Simulation summary

Crystal, Space group, System, expt., Method, Result
Ba4Pd3, I-43d, -, -, DFT (r2SCAN), absorption cross section per unit volume of a small sphere in water from 400 to 700 nm 18 μm²/μm³; absorption cross section per unit volume of a small sphere in water from 700 to 1350 nm 8.2 μm²/μm³
C26H20N6, P-1, -, -, r2SCAN+rVV10, electron effective mass along a direction 5° from [1−1−1] 4.3 mₑ; electron effective mass along a direction 13° from [101] 5.7 mₑ; electron effective mass along a direction 13° from [110] 22 mₑ
(100) InGa3Al2As6 surface, C2, 18.2 Å film, -, hybrid DFT (HSE06), γ_surf 0.73 J/m²
CdIn2GeN4, I-42m, -, -, DFT (r2SCAN), rms vibrational amplitude of cadmium in the c direction at 298 K 0.091 angstrom; rms displacement of Cd perpendicular to c at 298 K 0.079 angstrom; rms vibrational amplitude of indium in the c direction at 298 K 0.075 angstrom; rms displacement of In perpendicular to c at 298 K 0.069 angstrom; rms vibrational amplitude of germanium in the c direction at 298 K 0.063 angstrom; rms displacement of Ge perpendicular to c at 298 K 0.062 angstrom
LaY2O4, Cmcm, -0.75% biaxial strain in the (001) plane, -, DFT (r2SCAN), theoretical bandgap 0.00 eV
Mo3Ni3C, Fd-3m, -, -, DFT (r2SCAN), atomic volume 11.8 Å³ per atom
MgGeO3, P21/m, -, "MgGeO3 (Pbca): optical gap 5.68 eV (polycrystal, 295 K, diffuse reflectance)", LC-ωPBE, theoretical bandgap 10.93 eV
C13H7Cl3O3, P-1, -, -, r2SCAN+rVV10, d_NN(C–H) 1.08 angstrom; d_NN(C–O) 1.21 angstrom; C–C nearest-neighbor distance 1.37 angstrom; d_NN(C–Cl) 1.76 angstrom
TlPbPuBr6, P-31c, -, -, r2SCAN+U, magnetization M 0.56 μ_B/atom
Nb2MoN3, P-6m2, "neutral Mo-on-Nb antisite (site 2 of 3), 48-atom cell", -, TM, DOS near E_F (about ±0.4 eV) 0.460 states/eV per atom
ordered Hf0.25Zr0.75Cu, Cm, -, -, DFT (r2SCAN), D(E_F) 0.86 per eV per atom
Li2HPS4, P1, -, -, GAM, harmonic average of the effective mass of holes over crystal directions 1.641 mₑ
β-Al1.5In0.5O3/β-Al0.75Ga1.25O3 on β-Al0.75Ga1.25O3(−201), -, -, -, a dielectric-dependent hybrid with spin–orbit coupling, CBO (β-Al0.75Ga1.25O3 relative to β-Al1.5In0.5O3) -0.305 eV; theoretical band gap of β-Al1.5In0.5O3 6.091 eV; theoretical band gap of β-Al0.75Ga1.25O3 5.946 eV
SrIn2SnO6, R-3, -, -, SevenNet-l3i5 (machine-learned potential), c44 24.76 GPa; polycrystalline Poisson's ratio ν (Hill average) 0.283; polycrystalline P-wave velocity 4.976 km/s; polycrystalline transverse sound velocity 2.736 km/s; Debye temperature derived from elastic moduli 358.9 K
(10-11) Ba2SrSb2 surface, P-3m1, 12.3 Å film, -, r2SCAN+rVV10, surface ionization energy 2.81 eV
γ-H4NBr, P4/nmm, "+1.5% uniaxial strain along [100], other dimensions held", "unstrained H4NBr (solid, Pm-3m): refractive index 1.712 (at 589 nm)", HSE06+BSE, binding energy E_bind of the lowest momentum-direct exciton 0.583 eV; photon energy of the first optically allowed exciton resonance 5.016 eV; refractive index at 589 nm including excitonic effects 1.858
cubic HfO2 (111) with an AlB2-type YSi2 (11-20) overlayer, -, -, -, r2SCAN+rVV10, shortest interfacial contact distance 2.12 angstrom; interface dipole 0.12 eV
ordered W0.5Mo0.5Te2, P-6m2, temperature: 300, -, r2SCAN+rVV10, "LTC in the direction of easiest heat flow at room temperature from the phonon Boltzmann equation at the r2SCAN level 25.55 W m-1 K-1; directionally averaged lattice thermal conductivity κ_l at room temperature for a monoisotopic composition (Peierls–Boltzmann equation, r2SCAN) 18.49 W m-1 K-1; four-phonon scattering fraction for heat-carrying modes at room temperature from the Boltzmann transport equation with r2SCAN 3.2 %; cutoff MFP giving half of the total lattice thermal conductivity at room temperature by the BTE with the r2SCAN meta-GGA 115.3 nm; lattice contribution to the thermal conductivity along a at room temperature (Boltzmann transport, r2SCAN functional) 25.55 W m-1 K-1; r2SCAN lattice thermal conductivity κ_L in the b direction at room temperature from the phonon Boltzmann equation 25.55 W m-1 K-1"
Ca2PdZn3, R-3m, -, -, DFT (r2SCAN), 4d-projected electron count per Pd site in the occupied bands 9.6; occupied Pd 4d band center relative to the Fermi level -3.11 eV; 3d-projected electron count per Zn site in the occupied bands 10; occupied Zn 3d band center relative to the Fermi level -7.31 eV
Mn3In2Cl8, C2/m, -, -, DFT (r2SCAN), density 3.08 g/cm^3; energy relative to the most stable decomposition products 21 meV/atom; atomization energy per atom 3.32 eV atom⁻¹
SrHN, Cmcm, -, -, hybrid DFT (HSE06), theoretical minimum direct energy gap 2.361 eV
(111) FePd7 surface, Fm-3m, "FePd3-terminated, with 4 Pd beneath", -, DFT (r2SCAN), electron work function 5.04 eV
alpha-Sn, -, -, -, DFT (r2SCAN), 5s-projected electron count per Sn site in the occupied bands 1.4; occupied Sn 5s band center relative to the Fermi level -7.85 eV; 5p-projected electron count per Sn site in the occupied bands 2.6; occupied Sn 5p band center relative to the Fermi level -3.00 eV
P42/nmc HgI2(001) on I-42m Cu2CdSnTe4(001), -, -, -, r2SCAN+rVV10, work of separation per unit area 0.318 J/m²; shortest interfacial contact distance 2.82 angstrom; interface dipole -0.273 eV